Simulation summary

Ca₃BN₃ (P4/mmm) (biaxially strained by -3.6% in the (001) plane) was studied in PBEsol, where its calculated minimum direct energy gap equals 0.439 eV. Within PBEsol0, titanium dioxide-II (ε = +1% along [001], all other strain components zero) is found to have a calculated minimum direct energy gap of 4.926 eV. When unstrained TiO2 (anatase, I41/amd) is measured, the smallest direct gap is 3.5 eV. Within PW91, cubic cadmium telluride (biaxially strained by +1% in the (001) plane) is found to have a calculated minimum direct energy gap of 0.627 eV. In the lab, unstrained CdTe (zinc blende, F-43m) shows a band gap of 1.5 eV. Within HSE06@PBE, rutile tin dioxide (biaxially strained by +1.5% in the (001) plane) is found to have a calculated minimum direct energy gap of 2.572 eV. As measured, SnO2 (P42/mnm) has a band gap of 3.7 eV (n-type). Within PBE, cubic aluminum arsenide (biaxially strained by -0.75% in the (110) plane) is found to have a calculated minimum direct energy gap of 1.803 eV. As measured, unstrained AlAs (zincblende, F-43m) has a smallest direct gap of 2.95 eV (300 K). delafossite copper indium oxide (R3̄m) was studied in PBEsol, where its calculated minimum direct energy gap equals 0.699 eV. Ba₂OTe (R3̄m) (biaxially strained by +1.5% in the (112̄0) plane) was studied in GW (G0W0@PBE), where its calculated minimum direct energy gap equals 2.503 eV. Experiment gives unstrained Ba2OTe (P4/nmm) an optical gap of 3.0 eV (approximate value). InBN₂ (P4̄m2) (biaxially strained by -1% in the (110) plane) was studied in HSE06@PBE, where its calculated minimum direct energy gap equals 2.039 eV. zinc-blende ZnSe ([111] axis strained uniaxially by +2%) was studied in HSE06@PBE, where its calculated minimum direct energy gap equals 2.275 eV. When unstrained ZnSe (F-43m) is measured, the band gap is 2.58 eV (298 K). Within HSE06@PBE, In2AlAs3 (Imm2) (on the lattice of In2AlP3) is found to have a calculated minimum direct energy gap of 1.731 eV. Within GW (G0W0@PBE), rock-salt calcium oxide (external pressure of 12 GPa) is found to have a calculated minimum direct energy gap of 6.287 eV. Measurements on CaO (NaCl structure, Fm-3m) at ambient pressure find a smallest direct gap of 6.88 eV (2 K, at X). BAl₂As₃ (I4̄m2) was studied in HSE06, where its calculated minimum direct energy gap equals 1.606 eV. InAl₂PAs₂ (I4̄m2) was studied in B3LYP, where its calculated minimum direct energy gap equals 2.471 eV. Within GW (G0W0@PBE), zinc-blende boron phosphide (F4̄3m) (ε_biax = +2.4% in the (001) plane, all other strains zero) is found to have a calculated minimum direct energy gap of 4.032 eV. In experiments on BP (F-43m), the smallest direct gap is 4.25 eV (film, photo- and electroreflectance). Ba₂ScNbO₆ (P4/mmm) was studied in HSEsol, where its calculated minimum direct energy gap equals 1.940 eV. c-boron nitride (biaxially strained by -0.5% in the (111) plane) was studied in r2SCAN, where its calculated minimum direct energy gap equals 9.454 eV. In the lab, BN (hexagonal (layered), P63/mmc) shows a smallest direct gap of 6.42 eV (film, 300 K, photocurrent excitation spectroscopy). Within GW (G0W0@PBE), zinc-blende ZnS (F-43m) (+3% uniaxial strain along [001], other dimensions held) is found to have a calculated minimum direct energy gap of 3.177 eV. Experiment gives unstrained ZnS (β, F-43m) a band gap of 3.54 eV (300 K). Ca₄Sb₂O (I4/mmm) (cell parameters taken from Ca₄As₂O) was studied in PBE, where its calculated minimum direct energy gap equals 1.020 eV. Within HSEsol, GeC (R-3m) (+3% uniaxial strain along [1-100]) is found to have a calculated minimum direct energy gap of 2.071 eV. Within GW (G0W0@PBE), α-beryllium oxide (external pressure of 6 GPa) is found to have a calculated minimum direct energy gap of 10.70 eV. As measured, BeO (P63mc) at ambient pressure has a band gap of 10.6 eV. rhombohedral germanium telluride (biaxially strained by +0.8% in the (0001) plane) was studied in PBEsol, where its calculated minimum direct energy gap equals 0.511 eV. NaNO2 (Imm2) (+0.5% biaxial strain in the (010) plane) was studied in GLLB-SC, where its calculated minimum direct energy gap equals 4.622 eV. In experiments on unstrained NaNO2 (Imm2), the optical gap is 3.14 eV (293.15 K, optical absorption edge). silicon carbide (SiC) (P6̄m2) was studied in HSE06, where its calculated minimum direct energy gap equals 2.637 eV. Measurements on SiC (cubic, F-43m) find a smallest direct gap of 6.0 eV (300 K). Within PBEsol, orthorhombic iron disulfide ([001] axis strained uniaxially by +3%) is found to have a calculated minimum direct energy gap of 1.186 eV. tetragonal strontium molybdate was studied in PBEsol, where its calculated minimum direct energy gap equals 3.694 eV. Within optB88-vdW, Li₂TaNbO₆ (R3̄) ([0001] axis strained uniaxially by +1.6%) is found to have a calculated minimum direct energy gap of 3.129 eV. Within r2SCAN+rVV10, HfSi₂GeO₈ (Pm) is found to have a calculated minimum direct energy gap of 4.639 eV. Within GW (G0W0@LDA), rock-salt potassium fluoride is found to have a calculated minimum direct energy gap of 10.21 eV. Measurements on it find an optical gap of 9.8 eV (lowest absorption peak). Within LDA (VWN), a two-dimensional crystal of gallium telluride (GaTe) is found to have a calculated minimum direct energy gap of 1.804 eV. A (100) slab of aluminum tantalate (AlTaO₄) (C2/m) (film 5.8 angstroms in thickness) was studied in HSE06@PBE, where its calculated minimum direct energy gap equals 6.354 eV. AgTlI2 (I4/mcm) (+1% biaxial strain in the (001) plane) was studied in PBEsol, where its calculated minimum direct energy gap equals 1.183 eV. α-magnesium hydride (P4₂/mnm) was studied in HSE03, where its calculated minimum direct energy gap equals 5.528 eV.